In the gas phase, Au has an atomic electron affinity of 2.31 eV as a free atom.

What is the atomic electron affinity of Hg? It is zero or negative, since the atom doesn't bind an extra electron.